Compound	Space group	System	Method	Remark	Result	measured
Tl3VO5	P4/nmm	-	r2SCAN+U	-	enthalpy of formation -1.4 eV/atom	-
RbSn₂Cl₅	I4/mcm, tetragonal	-	r2SCAN + SOC	-	spin splitting of the valence band 0.00 meV; coefficient α of the SOC-induced valence-band spin splitting 0.00 eV Å; conduction-band spin splitting 0.00 meV; linear spin-splitting coefficient of the conduction band 0.00 eV Å	-
CaRh₂Sn₂	P4/nmm, tetragonal	-	r2SCAN meta-GGA	-	shear modulus μ 24.9 GPa; Young's modulus of elasticity 69.3 GPa; Poisson ratio (ν) 0.39; density 7.54 g/cc; bulk modulus of elasticity 105 GPa; A_U 0.29	-
HfNb₅	P3̄m1, trigonal	-	r2SCAN meta-GGA	-	r2SCAN logarithmically averaged phonon energy ħω_log 11.5 meV; clean-limit London penetration depth (r2SCAN) 61 nm; ξ_clean (r²SCAN) 7 nm; superconducting gap variation over the Fermi surface (r2SCAN) 17 %; r2SCAN product λ⟨ω²⟩ of EPC constant and mean square phonon frequency 372 meV²	-
ZrNiGe₂	P4/nmm, tetragonal	-	r2SCAN meta-GGA	-	Ni quadrupolar coupling magnitude 4.84 MHz; highest-frequency Ni NQR line 2.42 MHz	-
TiSnS2	P3m1	-	r2SCAN+rVV10	-	volume 21 Å³ per atom	-
CsTaSiSe₅	P1̄, triclinic	-	r2SCAN+rVV10	-	energy above the convex hull 0.0 meV per atom; atomisation energy per atom 4.37 eV/atom; density 5.37 g/cc; formation energy with SOC -0.937 eV/atom	-
Ag₃Br₃F	Cmcm, orthorhombic	-	r2SCAN+rVV10	-	Ag 4d contribution to N(E_F) in states per eV per Ag atom 0.46; Br 4p contribution to N(E_F) in states per eV per Br atom 0.62; F 2p contribution to N(E_F) in states per eV per F atom 0.15	-
AlB2-type titanium diboride	P6/mmm, hexagonal	-	r2SCAN meta-GGA	-	shear modulus μ 266 GPa; Young's modulus of elasticity 596 GPa; Poisson ratio (ν) 0.12; density 4.52 g/cc; bulk modulus of elasticity 258 GPa; A_U 0.15	shear modulus = 259 GPa (ceramic, extrapolated to zero porosity), Young's modulus = 560 GPa (hexagonal), Poisson's ratio = 0.11 (polycrystal), density = 4.5 g/cm³ (whisker), bulk modulus = 244 GPa
scandium(III) sulfide	Pnma, orthorhombic	at 600 K	r2SCAN meta-GGA	-	cubic anharmonic force as a percentage of the harmonic force at classical thermal displacements 24; percentage contribution of four-phonon processes to the scattering of heat-carrying phonons 14; wave-like tunneling share of κ_L in percent 43	-
LaMgBi₂	P4/mmm, tetragonal	-	r2SCAN+rVV10	-	CIELAB lightness 75; a* value 6; b* value 0.00; C*_ab 6	-
Pb₆(Te₂O₆)(TeO₃)₂Br₄	C2/m, monoclinic	-	r2SCAN meta-GGA	-	electron DOS mass m_de 0.75 m_0; electron effective density of states (Nc) at 300 K 1.6e+19 cm^-3; energy difference between the first and second conduction bands 0.30 eV; m_h* 3.2 m_0; hole density-of-states effective mass 5.7 m_0; N_v at 300 K 3.4e+20 cm^-3	-
BeCd₃S₄	I4̄2m, tetragonal	+1% uniaxial strain along [110]	rSCAN	-	theoretical E_gap 2.1 eV	-
BaAgGa₂Si	Imm2, orthorhombic	-	r2SCAN meta-GGA	metallic, and in good metals electrons carry most of the heat	bulk/shear modulus ratio 1.71; longitudinal wave speed c_L 4.16 km s⁻¹; shear wave velocity 2.39 km s⁻¹; mean acoustic wave velocity 2.65 km s⁻¹; Debye temperature 281 K; minimum lattice thermal conductivity 0.63 W/m-K	-
ZnCl₂(010) deposited on AlGaAs₂(001) [zincblende (100)]	-	-	r2SCAN+rVV10 with HSE06 band edges	-	hole barrier from the film into the substrate -2.88 eV; electron barrier from the substrate into the film 0.93 eV	-
C₅H₃AgBrNO₃S	C2/c, monoclinic	-	r2SCAN+rVV10	-	mean Bader basin volume V_Bader of Ag 19.1 Å³; mean Bader basin volume V_Bader of C 10.1 Å³; mean Bader basin volume V_Bader of O 15.6 Å³; mean Bader basin volume V_Bader of N 13.1 Å³; mean Bader basin volume V_Bader of H 5.4 Å³; mean Bader basin volume V_Bader of S 5.0 Å³	-